Compound & Space group & System & experiment & Method & Result \\
\hline
La2 Si1 & P-62m & - & - & r²SCAN & formation energy -0.59 eV atom⁻¹ \\
GaAlP2 & P-4m2 & - & - & r2SCAN + spin-orbit coupling & thermopower S (undoped, a direction, 900 K) -68 μV K⁻¹; thermoelectric power of the undoped crystal parallel to the c axis at 900 K -142 μV K⁻¹ \\
Cu1 In1 Mg2 Se4 & Cm & - & - & HSEsol & computed largest energy gap near the Fermi level 0.984 eV; computed occupied-unoccupied gap 0.984 eV \\
CrPt7 & I4/mmm & +3% uniaxial strain along [001], other dimensions held & - & r²SCAN & computed band-gap energy 0.00 eV \\
tetragonal silver indium diselenide & - & - & volume 27.00 Å³/atom (diffraction) & LAK & V/N 29.8 Å³/atom \\
Cu4 Se4 Zr1 & P-43m & - & - & r²SCAN & total magnetic moment per atom 0.00 μ_B/atom \\
Cu2CdGeSeSTe2 & Cm & - & - & PET-OMat-S (machine-learned potential) & formation energy -0.26 eV atom⁻¹ \\
As2 Co1 Hf6 & P-62m & - & - & r²SCAN & reflection dip wavelength λ$_{dip}$ 540 nm; reflectance at the local minimum of the reflection spectrum 48 % \\
BaPdSb2 & Cmcm & - & - & r²SCAN & phonon cutoff energy 20 meV \\
anti-bixbyite beryllium nitride & - & - & - & r²SCAN & vibrational free energy at 50 K 118 meV/atom; vibrational free energy at 100 K 118 meV/atom; vibrational free energy at 200 K 117 meV/atom; vibrational free energy at 298 K 112 meV/atom; vibrational free energy at 600 K 73 meV/atom; vibrational free energy at 1000 K -27 meV/atom \\
Hf2 O1 & P4$_2$/mnm & - & - & PBEsol & V/N 15.1 Å³/atom \\
HfAu & P4/nmm & - & - & r2SCAN, corrected for spin-orbit coupling & formation energy -0.61 eV atom⁻¹ \\
Na1 O6 Ru1 Sr3 & R-3c & - & - & r²SCAN & sodium electric field gradient (V$_{zz}$) -1.63 ×10²¹ V/m²; EFG asymmetry (Na) 0.00; magnitude of C$_Q$(Na) 4.10 MHz; frequency of the uppermost Na NQR line 2.05 MHz; strontium electric field gradient (V$_{zz}$) -6.30 ×10²¹ V/m²; EFG asymmetry (Sr) 0.29 \\
Au1 Br7 Te1 & P-1 & - & - & r2SCAN+rVV10 & distance to the convex hull 12 meV/atom; E$_{coh}$ 2.14 eV atom⁻¹; crystal density 4.83 g/cm³; formation energy with SOC -0.284 eV atom⁻¹ \\
Tl3Y2SbSe6 & C2/m & - & - & r2SCAN+rVV10 & energy spacing of the two uppermost valence bands 0.84 eV \\
Ge1 Pd5 & C2/m & - & - & r²SCAN & elastic constant C$_{46}$ 17.2 GPa \\